ZnCd2Se3 (P3m1), -2% uniaxial strain along [0001] | TASK | calculated minimum vertical band gap: 2.072 eV [experiment: unstrained ZnCd2Se3 (alloy, P63mc): band gap = 1.99 eV (295 K, photoluminescence)]
intermetallic Ta2Fe3Al (P6_3/mmc) | r²SCAN | tantalum 5d density of states at the Fermi energy per eV per tantalum atom: 0.70 | iron 3d density of states at the Fermi energy per eV per iron atom: 0.45 | aluminum 3p density of states at the Fermi energy per eV per aluminum atom: 0.14
lanthanum titanium oxide (La2Ti3O9) (C2/m), (31-1) surface, outermost layer Ti3O6, subsurface La2O3, from the bulk band edges | r²SCAN | E_vac − E_CBM: 4.1 eV
calcium rhodium boride (CaRh3B2) (P6/mmm), (10-10) surface, outermost layer a half-occupied layer of CaRh, subsurface B | r²SCAN | change in distance of the outermost Rh atoms from the slab midplane on relaxation: -0.15 Å | change in distance of the outermost Ca atoms from the slab midplane on relaxation: -0.33 Å
intermetallic CaMg3Ir (P2_1/m), iridium-193 Mössbauer spectra | r²SCAN | Ir isomer shift relative to Ir metal: 0.86 mm/s
Sn2SeS (Pmn2_1) | r2SCAN+rVV10 and r2SCAN | electron Fröhlich parameter α_e: 0.454 | conduction-band polaron binding energy: 12 meV | electron polaron mass: 0.27 mₑ | Fröhlich α (holes): 0.589 | polaronic binding energy of a hole: 16 meV | polaron-renormalized hole effective mass: 0.40 mₑ
Ca2Sn2Se5 (Cmc21) | HSE | calculated smallest direct band-gap energy E_g,dir: 0.91 eV | calculated band gap with SOC: 0.43 eV | calculated smallest direct gap including spin–orbit coupling (SOC): 0.89 eV
zinc beryllium sulfide (ZnBeS2) (Pna2_1), at a temperature of 300 K | r²SCAN | phonon frequency below which 50% of the heat is carried: 56 1/cm | phonon frequency below which 90% of the heat is carried: 90 1/cm
intermetallic Hf4Ru3Zn (Pmmm) | r²SCAN | calculated band gap with SOC: 0.00 eV
α-hexacelsian (barium aluminum silicate), (10-10) surface, outermost layer a half-occupied layer of BaO2, subsurface AlSiO, from the bulk band edges | HSE | E_vac − E_CBM: 2.0 eV
Si2HCl5 (P2_1/c), at a pressure of 1.5 GPa | rVV10 (remark: doubtful) | electron band mass: 2.02 mₑ
ScTaCo2Sb2 (Pmn21) | r²SCAN | Fröhlich α (holes): 0.448 | polaronic binding energy of a hole: 17 meV | polaron-renormalized hole effective mass: 1.2 mₑ | average LO phonon energy: 37 meV
Sr3GeO5 (P4/ncc) | r²SCAN | energy above the ground-state hull: 6 meV per atom | cohesive energy (E_coh): 5.40 eV per atom | volumetric mass density: 4.96 g/cm3
rubidium thorium chloride (Rb2ThCl8) (C2/m) | r2SCAN+rVV10 | energy above the ground-state hull: 73 meV per atom | cohesive energy (E_coh): 3.72 eV per atom | volumetric mass density: 3.10 g/cm3 | DFT+SOC formation energy: -2.040 eV per atom
Al6As5Sb (Pm) | GGA-PBEsol (remark: doubtful) | electron band mass: 0.23 mₑ
potassium copper gallium fluoride (K2CuGaF6) (C2/m) | PBEsol+D3(BJ) | frequency of the lowest Γ-point optical mode (negative values denote imaginary frequencies): -50.90 1/cm | average high-frequency dielectric constant: 2.117 | mean long-wavelength refractive index: 1.455
AgNbO3 (Cmcm), holes | HSE06+SOC | Seebeck coefficient at 600 K and a carrier concentration of 1e+18 cm⁻³: 816 μV/K | Seebeck coefficient at 600 K and a carrier concentration of 1e+19 cm⁻³: 618 μV/K | Seebeck coefficient at 600 K and a carrier concentration of 1e+20 cm⁻³: 422 μV/K | Seebeck coefficient at 600 K and a carrier concentration of 1e+21 cm⁻³: 241 μV/K
intermetallic VCoIr2 (P4/mmm) | r²SCAN | per-atom electron population of the occupied V(3d) states: 3.9 | occupied V 3d band center relative to the Fermi level: -2.78 eV | per-atom electron population of the occupied Co(3d) states: 7.7 | occupied Co 3d band center relative to the Fermi level: -2.31 eV | per-atom electron population of the occupied Ir(5d) states: 7.9 | occupied Ir 5d band center relative to the Fermi level: -3.76 eV
elemental gallium-I | r²SCAN | CIELAB lightness L*: 85 | colour parameter a*: 0.00 | CIELAB b*: -9 | C* value in CIELAB color space: 9
barium yttrium gallium telluride (Ba2YGaTe5) (Cmc2_1) | HSE | calculated smallest direct band-gap energy E_g,dir: 1.16 eV [experiment: band gap = 1.08 eV (powder, diffuse reflectance)]
thallium zinc indium chloride (TlZnInCl4) (P2_1/m) | r2SCAN+rVV10 | elastic modulus c46: -1.1 GPa
scandium zirconium iridium telluride (Sc3Zr3IrTe2) (P-62m) | r²SCAN | ε″ (interband, 3 eV): 11 | ε″ (interband, 5 eV): 7.8
PbCrO(BO3) (Pnma), at a temperature of 600 K | r2SCAN+U | median mean free path of heat carriers: 35 nm | median speed of heat-carrying phonons: 2.4 km s⁻¹ | median lifetime of the phonons responsible for heat conduction: 15 ps
manganese(II) hexafluoroarsenate (P-1) | r2SCAN+U+rVV10 | per-atom electron population of the occupied F(2p) states: 5.5 | centre of gravity of the occupied F 2p states with respect to the top of the valence band: -3.61 eV
strontium platinum germanide (SrPt3Ge) (P4/nmm) | r²SCAN | elastic modulus c11: 194 GPa | elastic modulus c12: 68.3 GPa | elastic modulus c13: 120 GPa | elastic modulus c33: 225 GPa | elastic modulus c44: 64.1 GPa | elastic modulus c66: 54.7 GPa
lead bismuth vanadium oxide (PbBiVO5) (C2/m), (110) surface, outermost layer Bi, subsurface O | r²SCAN | γ_surf: 0.3 J/m²
Y8GeP3Te4 (R-3m) | r2SCAN+rVV10 | occupied P 3p band center relative to the Fermi level: -3.31 eV | per-atom electron population of the occupied Te(5s) states: 1.6 | occupied Te 5s band center relative to the Fermi level: -12.33 eV | per-atom electron population of the occupied Te(5p) states: 4.6 | occupied Te 5p band center relative to the Fermi level: -3.95 eV
tin vanadium bromide (SnV3Br8) (R-3m) | r2SCAN+U+rVV10 shifted to the HSE06 gap | refractive index at 589 nm (E ⊥ c): 2.18 | real part of the refractive index for E ∥ c at 589 nm: 2.07
potassium magnesium zirconium sulfide (K2MgZr2S6) (C2/m) | r2SCAN+SOC | SOC-induced valence-band spin splitting: 0.00 meV | VB spin-splitting coefficient α: 0.00 eV Å | spin-orbit-induced spin splitting in the conduction band: 0.00 meV | linear spin-splitting coefficient of the conduction band: 0.00 eV Å
Cu2HgGeTe2Se2 (C2) | r2SCAN+rVV10 | calculated band gap with SOC: 0.00 eV
delafossite silver aluminium oxide (R-3m), N(O) | r2SCAN with HSE06 band edges | acceptor level (0/-) above E_v: 1.18 eV | acceptor level (0/-) below E_c: 1.62 eV
Ho2Si4CN6 (P2_1/c) | r2SCAN with HSE06 band edges | p-type limit of E_F − E_V: 1.63 eV | n-type Fermi-level limit below the conduction band edge: 0.47 eV